Calculations on hexagonal close-packed titanium with r²SCAN yield a thermal expansion coefficient along the a axis at 300 K of 9.1 ppm/°C, a b-axis CTE at 300 K of 9.1 ppm/°C and a linear thermal expansion coefficient along the c axis at 300 K of 3.5 ppm/°C. In the lab, it shows a linear thermal expansion coefficient of 9.5 10⁻⁶/K (hexagonal, in the basal plane, 298 K) and a linear thermal expansion coefficient of 6.51 10⁻⁶/K (polycrystal, along c, 300 K, X-ray diffraction).